DFT results

r2SCAN+U run on Bi25FeO40 [P23] finished: me* (DOS) = 6.0 m_0, electron effective density of states (Nc) at 300 K = 3.7e+20 cm^-3, energy of the next same-spin conduction band above the lowest conduction band = 1.34 eV, energy separation to the opposite-spin conduction band minimum = 0.00 eV, valence-band hole effective mass = 10 m_0, hole density-of-states effective mass = 5.6 m_0
DFT (r2SCAN) run on Hf3Au2Al4 [C2/m] finished: ⟨ε2^inter⟩ (800–2500 nm) = 30
DFT (r2SCAN) run on La2Zn5Pb [Cmcm] finished: electric field gradient (EFG) Vzz at lead nuclei = -20.3 ×10²¹ V/m², electric field gradient asymmetry η at the lead nucleus = 0.37
DFT-PBEsol run on Y3Rh2Ag [P4/mmm], +0.75% isotropic strain within the (001) plane finished: ε⊥ (normal to the (001) plane) = -0.974 %
r2SCAN+rVV10 run on ordered Cd0.8Zn0.2Te [I-4] finished: mean atomic volume = 33 Å^3/atom
r2SCAN+rVV10 run on C20H19Br [Pc] finished: mean atomic volume = 9 Å^3/atom
HSE06 + spin-orbit coupling run on 4M-yttrium fluoroselenide, electrons finished: Seebeck coefficient (1e+18 cm⁻³ doping, 900 K) = -703 μV/K, Seebeck coefficient (1e+19 cm⁻³ doping, 900 K) = -505 μV/K, Seebeck coefficient (1e+20 cm⁻³ doping, 900 K) = -308 μV/K, Seebeck coefficient (1e+21 cm⁻³ doping, 900 K) = -116 μV/K
r2SCAN0 run on xenotime thulium phosphate finished: isotropic shear modulus = 79.0 GPa, E_iso = 205 GPa, ν_iso = 0.300, elastic tensor component C11 = 323 GPa, elastic tensor component C12 = 35.3 GPa, elastic tensor component C13 = 111 GPa [experiment: Young's modulus = 162 GPa (polycrystal, 98% dense), Poisson's ratio = 0.303 (polycrystal, 98% dense)]
r2SCAN+rVV10 run on Sr5BiP2 [I4/mcm] finished: B/G = 1.33, speed of longitudinal sound waves = 4.02 km s⁻¹, transverse acoustic velocity = 2.46 km s⁻¹, average sound velocity = 2.72 km s⁻¹, ΘD = 253 K, minimum phonon thermal conductivity = 0.49 W/mK
r2SCAN+D3(BJ) run on Sb2Se2Te [C2/m] finished: mean atomic volume = 29 Å^3/atom [experiment: Sb2Se2Te (R3m): volume = 28.79 Å³/atom (diffraction)]
GW (G0W0 from r2SCAN) run on Cd2Zn2Se3Te [C2] finished: theoretical lowest direct bandgap = 1.722 eV
DFT (r2SCAN) run on LiHfPd [P4/nmm] finished: E_form = -0.5 eV atom⁻¹